* ordered CaCd0.5Zn0.5S2 in Pmm2: HSE06 hybrid DFT density 3.006 g/cm³, mean distance to the nearest neighbour 2.509 Å, lattice constant a 4.195 Å, lattice constant b 8.434 Å, lattice constant c 6.029 Å, mean distance from S to its 4 nearest neighbours 2.593 Å
* cupric selenite in P-1: r2SCAN meta-GGA net magnetic moment 0.0 μB/atom; vs measured: CuSeO3 (Pnma): saturation moment per atom = 0.16 μB (powder, SQUID magnetometry in 1 T)
* Rb2LiPbBr5 in Cmc2_1: r2SCAN+rVV10 mean Bader charge (Rb) 0.84 e, mean Bader charge (Li) 0.90 e, mean Bader charge (Pb) 1.19 e, mean Bader charge (Br) -0.76 e
* cubic SnTe(100)/hexagonal AlN(10-10) junction: r2SCAN+rVV10 work of separation 1.02 J/m², shortest distance across 2.24 Å, interface dipole 0.0165 eV
* La2Ni3Zn5 in P-4m2: r2SCAN meta-GGA absorption of a small sphere in water (400 to 700 nm) 18 μm²/μm³, absorption of a small sphere in water (700 to 1350 nm) 4.1 μm²/μm³
* Ge2N3H in Cmc2_1: r2SCAN meta-GGA energy above hull 0.0 meV/atom, cohesive energy 4.29 eV/atom, density 4.51 g/cm³
* C5H3AgO3 in P2_1/c: r2SCAN+rVV10 bulk modulus 22 GPa
* Hf2TiTaN in P4/mmm: DFT (PBEsol) formation energy -0.8 eV/atom
* tetragonal CuMnAs(100)/trigonal Sb2Te(0001) junction: r2SCAN+rVV10 work of separation 0.889 J/m², shortest distance across 2.58 Å, contact potential -0.174 eV
* Pt2NiSi in Fmmm: r2SCAN meta-GGA resistivity times mean free path along worst axis 36.5 ×10⁻¹⁶ Ω m²
* Tl2US4 in Pbam: r2SCAN+rVV10 electron mass (along c) 1.2 m_e, electron mass (along a) 32 m_e
* BaPdAs2 in Cmcm, hole carriers: HSE06 with spin–orbit coupling Seebeck coefficient at 300 K (doping 1e+18 per cm³) 0 μV/K, Seebeck coefficient at 300 K (doping 1e+19 per cm³) 0 μV/K, Seebeck coefficient at 300 K (doping 1e+20 per cm³) 0 μV/K, Seebeck coefficient at 300 K (doping 1e+21 per cm³) 4 μV/K
* PbB2Br8 in C2/c: r2SCAN+rVV10 energy above hull 26 meV/atom, cohesive energy 3.17 eV/atom, density 4.50 g/cm³, formation energy with spin-orbit coupling -0.635 eV/atom
* K2Pt(H2O2)(CN)4 in C2/c: r2SCAN meta-GGA energy above hull 330 meV/atom, cohesive energy 4.83 eV/atom, density 2.89 g/cm³, formation energy with spin-orbit coupling -0.341 eV/atom
* marcasite-type ruthenium diarsenide: r2SCAN meta-GGA density 8.24 g/cm³, energy above competing phases -139 meV/atom, cohesive energy 4.46 eV/atom; vs measured: density = 8.25 g/cm³ (marcasite, from X-ray cell)
* MgZn2-type YTc2: r2SCAN meta-GGA elastic constant (C11) 189 GPa, elastic constant (C12) 188 GPa, elastic constant (C13) 145 GPa, elastic constant (C33) 235 GPa, elastic constant (C44) 5.0 GPa
* Cu12Au3Ga in P4/mmm: r2SCAN meta-GGA interband ε2 (0.5 eV) 87, interband ε2 (0.75 eV) 28, interband ε2 (1 eV) 17, interband ε2 (1.25 eV) 9.7, interband ε2 (1.5 eV) 5.7, interband ε2 (2 eV) 7.3
* NaAlTe2 in P-3m1: PET-OMat-S (machine-learned potential) lowest optical phonon at the zone centre (negative if imaginary) 83.20 cm⁻¹, mean lattice thermal conductivity at 300 K 1.970 W/(m K), lattice thermal conductivity across the c axis at 300 K 2.409 W/(m K), lattice thermal conductivity along the c axis at 300 K 1.092 W/(m K), mean lattice thermal conductivity at 300 K with a single isotope of each element 1.990 W/(m K)
* YbPdIn2 in Cmcm: r2SCAN meta-GGA wavelength (dip in reflectance) 580 nm, reflectance (dip in reflectance) 52 %
* cubic NbN(100)/rhombohedral MgPdF6(21-3-2) junction: r2SCAN+rVV10 shortest distance across 1.87 Å, interface dipole -4.76 eV
* Nb2Rh5Ga in Pbam: r2SCAN meta-GGA mean Bader basin volume (Nb) 12.2 Å³, mean Bader basin volume (Rh) 16.1 Å³, mean Bader basin volume (Ga) 11.7 Å³
* Ti2Au3C in P6_3/mmc: r2SCAN meta-GGA volume 15 Å³/atom
* ordered Mg0.5Zn0.5Te0.5Se0.5 in R3m: strained cells' levels (r2SCAN, without spin-orbit coupling) electrons' deformation potential 5.1 eV
* ordered K1.5Li0.5O in Pn-3m: HSE06 hybrid DFT computed band gap 2.9 eV